In on the Ga site (In_Ga) in ZnInGaO4 (space group No. 160) (in the growth limit that most favours this defect) was studied in r²SCAN with HSE06 band edges, where its defect formation energy at mid-gap equals 0.41 eV.
Y12Al7P (space group No. 140) was studied in DFT (r2SCAN), where its volume per atom equals 26 Å³/atom.
A missing O atom (v_O) in Mg2OSe (space group No. 59) was studied in r²SCAN with HSE06 band edges (remark: further charges may be stable), where its emission linewidth at room temperature for hole capture by the 0 charge state equals 0.55 eV.
Zr5Al3C (space group No. 193) was studied in DFT (r2SCAN), where its ε″ (interband, 0.5 eV) equals 43, its ε″ (interband, 0.75 eV) equals 38, its ε″ (interband, 1 eV) equals 24, its ε″ (interband, 1.25 eV) equals 28, its ε″ (interband, 1.5 eV) equals 28 and its ε″ (interband, 2 eV) equals 19.
Ti2GaB2 (space group Cmmm) was studied in DFT (r2SCAN), where its volume-specific absorption cross-section σ_abs/V of a small sphere in H₂O (400–700 nm) equals 13 μm²/μm³ and its volume-specific absorption cross-section σ_abs/V of a small sphere in H₂O (700–1350 nm) equals 5.3 μm²/μm³.
Within DFT (r2SCAN), PtAg3 (space group No. 166) is found to have an elastic tensor component C11 of 230 GPa, an elastic tensor component C12 of 107 GPa, an elastic tensor component C13 of 92.8 GPa, an elastic tensor component C33 of 214 GPa, an elastic tensor component C44 of 29.9 GPa and an elastic tensor component C14 of 14.7 GPa.
Within r²SCAN+rVV10 with HSE06 band edges, O on Sb's site in AgIn2SbTe2 (space group Cmc21) (remark: further charges may be stable) is found to have a zero-phonon line (ZPL) for hole capture at q = 0 of 0.28 eV, a relaxation energy for hole capture in charge state 0 of 0.13 eV, a mean energy of the phonons coupled to hole capture by a centre of charge 0 of 20 meV and a ΔEb (classical, nonradiative hole capture, q = 0) of 0.04 eV.
The Bi 4f7/2 core level of Bi2WO6 (space group No. 41) was studied in hybrid DFT (HSE06), where its BE relative to the VBM equals 155.17 eV.
Within DFT (r2SCAN), CuMg4O5 (space group I4/mmm) is found to have a total magnetic moment per atom of 0.1 Bohr magnetons per atom.
N (space group R-3c) was studied in hybrid DFT (HSE06), where its computed minimum direct band gap equals 9.68 eV and its computed electronic band gap Eg with SOC included equals 9.63 eV. Experimentally, N2 (Pa-3) has an optical gap of 8.5 eV (film, 6 K, VUV absorption).
Within DFT (r2SCAN), Ru2Sb3Te (space group No. 6) is found to have an avg. Bader charge (Ru) of -0.32 e, an avg. Bader charge (Sb) of 0.22 e and an avg. Bader charge (Te) of -0.04 e.
Within r²SCAN+rVV10 with HSE06 band edges, Pmn21 Cu2ZnSiS4(010) on P63/mmc InSe(0001) is found to have a valence-band edge of Cu2ZnSiS4 above that of InSe of -0.0931 eV and a conduction-band edge of Cu2ZnSiS4 above that of InSe of 1.49 eV.
Li3Mn2(CO3)3F (space group No. 9) was studied in r²SCAN+U, where its total magnetic moment per atom equals 0.0 Bohr magnetons per atom.
Within DFT (r2SCAN), the (10-10) surface of LaSi10 (space group No. 194) (terminated by Si over La) is found to have a work function of 3.6 eV.
Within r²SCAN with HSE06's shift, non-crystalline silicon-antimony-selenium (14 at.% Si, 28 at.% Sb and 58 at.% Se) (remark: a learned potential made the glass) is found to have a n at 1550 nm of 2.896.
Eu2PI (space group No. 166) was studied in r²SCAN+rVV10, where its worst-axis resistivity scaling figure of merit ρ0 × λ equals 202 ×10⁻¹⁶ Ω m² and its spin polarisation of the current equals 100 %.
La on the Ba site (La_Ba) in BaHgSe2 (space group No. 26) (Wyckoff site 2a, (x, y, z) = (0, 0.1, 0), atomic chemical potentials minimizing the defect formation energy) was studied in r²SCAN+rVV10 with HSE06 band edges (remark: further charges may be stable), where its formation energy at the VBM for charge state +1 equals -1.07 eV and its formation energy at the VBM for charge state 0 equals 0.47 eV.
Sc2ZrZn8 (space group Immm) was studied in DFT (r2SCAN), where its smallest zinc–zinc separation d_min equals 2.29 Å, its first-neighbor distance r(Sc–Zn) equals 2.78 Å and its first-neighbor distance r(Zr–Zn) equals 2.80 Å.
Within DFT-LDA, Ru4PtNi (space group Cmmm) (remark: doubtful: it includes the strain energy of another functional's geometry) is found to have an E_form of 0.1 eV/atom.
MgFe3P2 (space group No. 12) was studied in DFT (r2SCAN), where its first-neighbor distance r(Fe–P) equals 2.13 Å and its first-neighbor distance r(Mg–P) equals 2.78 Å.
C6H13NO4 (space group P2/c) was studied in hybrid DFT (HSE06), where its computed minimum direct band gap equals 5.49 eV and its computed electronic band gap Eg with SOC included equals 5.46 eV.
A defect pair of Y on the Al site and a native O interstitial (Y_Al–O_i) in α-Al2O3 was studied in hybrid DFT (HSE06) (remark: Y_Al–O_i(-2) is lower with its parts further apart), where its Eb (Y_Al^0 + O_i^2- -> (Y_Al–O_i)^2-, energy cost of separating the pair) equals 0.87 eV.
La3Ag4In2 (space group C2/m) was studied in DFT (r2SCAN), where its spectral reflectance R(λ) at 450 nm equals 45 %, its spectral reflectance R(λ) at 550 nm equals 57 %, its spectral reflectance R(λ) at 633 nm equals 62 % and its spectral reflectance R(λ) at 650 nm equals 63 %.
Within r²SCAN+rVV10, PdNi2Ge4 (space group No. 166) (+4.5% equibiaxial strain in (0001)) is found to have a volume per atom of 16 Å³/atom.
Mg3UN4 (space group I4/mmm) was studied in DFT (r2SCAN), where its computed bandgap energy equals 1.3 eV.
Within SCAN, TiV2Si2 (space group No. 127) (remark: doubtful: it includes the strain energy of another functional's geometry) is found to have an E_form of -0.6 eV/atom.
Within r²SCAN+U, the (310) surface of GeVO4 (space group I41md) (ending in 2 O over 2 O, GeV and 2 O and, on the other side, ending in 2 O over GeV) is found to have an avg. surface energy γs of 1.07 J m⁻², a position of filled surface states above the valence band edge of 1.01 eV and a tensile surface stress averaged over both faces and all in-plane directions of 1.9 N/m.
Within r²SCAN+rVV10, MnOSe (space group No. 62) (evaluated at temperature T = 300 K) is found to have a phonon thermal conductivity of 30 W/m·K, a lattice thermal conductivity without isotope scattering of 31 W/m·K, a κph with boundary scattering for 100 nm grains of 14 W/m·K, a thermal diffusivity α (lattice only) of 13 mm²/s, a heat capacity at constant volume (Cv) of 2.24 MJ/(m³ K) and an anharmonic phonon linewidth as a percentage of phonon frequency (weighted by heat capacity) of 0.71.
Within DFT (r2SCAN), NaNiSi2O6 (space group No. 15) is found to have a maximum local moment m_max of 0.94 μ_B and a magnetization of 0.11 T.
La2Mg3Ni2Zn (space group No. 8) was studied in DFT (r2SCAN), where its free-carrier plasma energy without interband screening equals 3.22 eV, its lowest principal unscreened plasma frequency equals 2.34 eV, its lowest bulk plasmon energy equals 11.87 eV, its −Re(ε)/Im(ε) at a wavelength of 633 nm equals 0.12, its solar absorptivity of the opaque material equals 39 % and its visible transmittance T_vis at a film thickness of 10 nm equals 20 %.
WGaAl4 (space group No. 182) was studied in DFT (r2SCAN), where its average Bader volume of W equals 29.0 Å³, its average Bader volume of Ga equals 17.3 Å³ and its average Bader volume of Al equals 11.1 Å³.
Si2CN4 (space group No. 41) (-4.5% equibiaxial strain in (010)) was studied in HSE06+BSE, where its Eb^exc of the direct-exciton ground state equals 1.141 eV and its n at 589 nm including e–h interaction equals 1.891.